Calculated properties

[DFT-r2SCAN] monoclinic erbium oxyhydroxide (remark: 4f levels left out): bandgap pressure coefficient αP = 27.6 meV/GPa, theoretical volumetric deformation potential of the energy gap = -3.48 eV, theoretical derivative of the smallest direct gap with respect to ln V = -3.52 eV, bulk modulus −V(∂P/∂V) = 126 GPa
[r²SCAN+rVV10] monoclinic C₉H₁₂N₄O [P2₁]: bandgap pressure coefficient αP = -94.2 meV/GPa, theoretical volumetric deformation potential of the energy gap = 1.19 eV, theoretical derivative of the smallest direct gap with respect to ln V = 1.15 eV, bulk modulus −V(∂P/∂V) = 12.6 GPa
[r²SCAN+rVV10] Cs3SbS3 [P213]: bandgap pressure coefficient αP = 14.4 meV/GPa, theoretical volumetric deformation potential of the energy gap = -0.22 eV, theoretical derivative of the smallest direct gap with respect to ln V = -0.40 eV, bulk modulus −V(∂P/∂V) = 15.0 GPa
[r²SCAN+U] tetragonal Ni1 O6 Sb1 Sr2 [I4/m]: bandgap pressure coefficient αP = -17.6 meV/GPa, theoretical volumetric deformation potential of the energy gap = 2.48 eV, theoretical derivative of the smallest direct gap with respect to ln V = -2.53 eV, d ln M/d ln V = 2.23, bulk modulus −V(∂P/∂V) = 141 GPa
[DFT-r2SCAN] Li3CuB3O7 [P-1]: bandgap pressure coefficient αP = 8.1 meV/GPa, theoretical volumetric deformation potential of the energy gap = -0.37 eV, theoretical derivative of the smallest direct gap with respect to ln V = -0.38 eV, d ln M/d ln V = 0.02, bulk modulus −V(∂P/∂V) = 45.0 GPa
[r²SCAN+rVV10] orthorhombic Cl6 Cs5 Cu3 I2 [Cmcm]: bandgap pressure coefficient αP = 145 meV/GPa, theoretical volumetric deformation potential of the energy gap = -2.89 eV, theoretical derivative of the smallest direct gap with respect to ln V = -2.89 eV, bulk modulus −V(∂P/∂V) = 19.9 GPa
[r²SCAN+rVV10] triclinic C₁₂H₁₆N₆O₁₀ [P-1]: bandgap pressure coefficient αP = -16.4 meV/GPa, theoretical volumetric deformation potential of the energy gap = 0.38 eV, bulk modulus −V(∂P/∂V) = 23.1 GPa
[r²SCAN+U] triclinic F6 Ga1 Ti1 [P-1]: bandgap pressure coefficient αP = -63.3 meV/GPa, theoretical volumetric deformation potential of the energy gap = 1.44 eV, d ln M/d ln V = 0.09, bulk modulus −V(∂P/∂V) = 22.7 GPa
[r²SCAN+U] monoclinic O8 Ta2 V1 Zn2 [C2/c]: bandgap pressure coefficient αP = -27.3 meV/GPa, theoretical volumetric deformation potential of the energy gap = 4.00 eV, theoretical derivative of the smallest direct gap with respect to ln V = 3.91 eV, d ln M/d ln V = 0.22, bulk modulus −V(∂P/∂V) = 147 GPa
[DFT-r2SCAN] apatite-type SVAP: bandgap pressure coefficient αP = 11.7 meV/GPa, theoretical volumetric deformation potential of the energy gap = -0.88 eV, theoretical derivative of the smallest direct gap with respect to ln V = -0.91 eV, bulk modulus −V(∂P/∂V) = 75.6 GPa
[r²SCAN+U] CoP2O6 [C2/c]: bandgap pressure coefficient αP = -19.0 meV/GPa, theoretical volumetric deformation potential of the energy gap = 1.64 eV, theoretical derivative of the smallest direct gap with respect to ln V = 1.70 eV, d ln M/d ln V = 0.01, bulk modulus −V(∂P/∂V) = 86.4 GPa
[r²SCAN+U+rVV10] triclinic Co5 Cr1 O12 [P-1]: bandgap pressure coefficient αP = -3.6 meV/GPa, theoretical volumetric deformation potential of the energy gap = 0.17 eV, d ln M/d ln V = 0.20, bulk modulus −V(∂P/∂V) = 46.0 GPa
[r²SCAN+rVV10] monoclinic C₁₂H₁₀N₄O₂ [P2₁/c]: bandgap pressure coefficient αP = -44.0 meV/GPa, theoretical volumetric deformation potential of the energy gap = 0.70 eV, theoretical derivative of the smallest direct gap with respect to ln V = 1.04 eV, bulk modulus −V(∂P/∂V) = 15.9 GPa
[r²SCAN+rVV10] monoclinic Bi1 Rb2 S4 Y1 [P2/m]: bandgap pressure coefficient αP = 25.9 meV/GPa, theoretical volumetric deformation potential of the energy gap = -1.20 eV, theoretical derivative of the smallest direct gap with respect to ln V = -1.67 eV, bulk modulus −V(∂P/∂V) = 46.6 GPa
[DFT-r2SCAN] rhombohedral gadolinium scandate [R-3c]: bandgap pressure coefficient αP = 13.6 meV/GPa, theoretical volumetric deformation potential of the energy gap = -2.22 eV, theoretical derivative of the smallest direct gap with respect to ln V = -2.40 eV, d ln M/d ln V = 0.01, bulk modulus −V(∂P/∂V) = 163 GPa
[r²SCAN+rVV10] triclinic Co(C₄H₆N₈)(N₃)₂ [P-1]: bandgap pressure coefficient αP = -53.4 meV/GPa, theoretical volumetric deformation potential of the energy gap = 1.27 eV, theoretical derivative of the smallest direct gap with respect to ln V = 0.91 eV, d ln M/d ln V = -0.03, bulk modulus −V(∂P/∂V) = 23.7 GPa
[DFT-r2SCAN] β-silicon triboride: bandgap pressure coefficient αP = -15.1 meV/GPa, theoretical volumetric deformation potential of the energy gap = 2.45 eV, theoretical derivative of the smallest direct gap with respect to ln V = 2.33 eV, bulk modulus −V(∂P/∂V) = 163 GPa
[r²SCAN+rVV10] monoclinic C₂H₄CdCl₂N₄ [P2₁/c]: bandgap pressure coefficient αP = 24.0 meV/GPa, theoretical volumetric deformation potential of the energy gap = -0.57 eV, bulk modulus −V(∂P/∂V) = 23.7 GPa
[r²SCAN+U] La9Ni5O19 [Fmm2]: bandgap pressure coefficient αP = 16.2 meV/GPa, theoretical volumetric deformation potential of the energy gap = -2.13 eV, theoretical derivative of the smallest direct gap with respect to ln V = -1.81 eV, d ln M/d ln V = 0.18, bulk modulus −V(∂P/∂V) = 132 GPa
[DFT-r2SCAN] Nd2ZrSe5 [Pnma] (remark: 4f levels left out): bandgap pressure coefficient αP = -19.0 meV/GPa, theoretical volumetric deformation potential of the energy gap = 1.35 eV, theoretical derivative of the smallest direct gap with respect to ln V = 1.35 eV, bulk modulus −V(∂P/∂V) = 70.8 GPa
[r²SCAN+U] ferberite (iron(II) tungstate) [P2/c]: bandgap pressure coefficient αP = -25.3 meV/GPa, theoretical volumetric deformation potential of the energy gap = 3.97 eV, theoretical derivative of the smallest direct gap with respect to ln V = 3.82 eV, d ln M/d ln V = 0.08, bulk modulus −V(∂P/∂V) = 157 GPa [observed: bulk modulus = 136 GPa (powder, high-pressure XRD to 20 GPa)]
[r²SCAN+rVV10] monoclinic Ge1 K1 Pr1 Se4 [P2₁] (remark: 4f levels left out): bandgap pressure coefficient αP = -77.6 meV/GPa, theoretical volumetric deformation potential of the energy gap = 1.83 eV, theoretical derivative of the smallest direct gap with respect to ln V = 0.83 eV, bulk modulus −V(∂P/∂V) = 23.5 GPa
[DFT-r2SCAN] K2SnO3 [Pnma]: bandgap pressure coefficient αP = 57.8 meV/GPa, theoretical volumetric deformation potential of the energy gap = -2.92 eV, theoretical derivative of the smallest direct gap with respect to ln V = -2.92 eV, bulk modulus −V(∂P/∂V) = 50.6 GPa
[DFT-r2SCAN] MgTaNbO6 [P-31c]: bandgap pressure coefficient αP = -15.6 meV/GPa, theoretical volumetric deformation potential of the energy gap = 1.94 eV, theoretical derivative of the smallest direct gap with respect to ln V = 1.36 eV, bulk modulus −V(∂P/∂V) = 125 GPa
[r²SCAN+U] monoclinic La2 Mn1 O6 Zn1 [P2₁/c]: bandgap pressure coefficient αP = 20.7 meV/GPa, theoretical volumetric deformation potential of the energy gap = -3.37 eV, theoretical derivative of the smallest direct gap with respect to ln V = -3.20 eV, d ln M/d ln V = 0.42, bulk modulus −V(∂P/∂V) = 163 GPa
[r²SCAN+rVV10] triclinic C₈H₇BaNO₅ [P-1]: bandgap pressure coefficient αP = -90.8 meV/GPa, theoretical volumetric deformation potential of the energy gap = 2.22 eV, theoretical derivative of the smallest direct gap with respect to ln V = 1.42 eV, bulk modulus −V(∂P/∂V) = 24.4 GPa
[r²SCAN+rVV10] Li2In2GeSe6 [Cc]: bandgap pressure coefficient αP = -16.3 meV/GPa, theoretical volumetric deformation potential of the energy gap = 0.44 eV, theoretical derivative of the smallest direct gap with respect to ln V = 0.44 eV, bulk modulus −V(∂P/∂V) = 26.8 GPa
[DFT-r2SCAN] β-molybdenum disilicide: bandgap pressure coefficient αP = -1.9 meV/GPa, theoretical volumetric deformation potential of the energy gap = 0.43 eV, theoretical derivative of the smallest direct gap with respect to ln V = -1.13 eV, bulk modulus −V(∂P/∂V) = 221 GPa [observed: MoSi2 (I4/mmm): bulk modulus = 210 GPa]
[DFT-r2SCAN] monoclinic Ho5 O12 Re2 [C2/m] (remark: 4f levels left out; 4f moments left out): bandgap pressure coefficient αP = -4.5 meV/GPa, theoretical volumetric deformation potential of the energy gap = 0.84 eV, theoretical derivative of the smallest direct gap with respect to ln V = 0.82 eV, d ln M/d ln V = 0.30, bulk modulus −V(∂P/∂V) = 187 GPa
[r²SCAN+rVV10] monoclinic C₁₄H₂₆N₂O₈ [C2]: bandgap pressure coefficient αP = -17.7 meV/GPa, theoretical volumetric deformation potential of the energy gap = 0.35 eV, theoretical derivative of the smallest direct gap with respect to ln V = 0.55 eV, bulk modulus −V(∂P/∂V) = 19.6 GPa
[r²SCAN+rVV10] monoclinic C₅H₆N₃NaO₇ [P2₁/m]: bandgap pressure coefficient αP = -27.6 meV/GPa, theoretical volumetric deformation potential of the energy gap = 0.44 eV, theoretical derivative of the smallest direct gap with respect to ln V = 0.51 eV, bulk modulus −V(∂P/∂V) = 16.1 GPa
[r²SCAN+rVV10] monoclinic Cu3 K3 S8 Ta2 [C2/c]: bandgap pressure coefficient αP = -59.0 meV/GPa, theoretical volumetric deformation potential of the energy gap = 1.04 eV, theoretical derivative of the smallest direct gap with respect to ln V = 0.10 eV, bulk modulus −V(∂P/∂V) = 17.6 GPa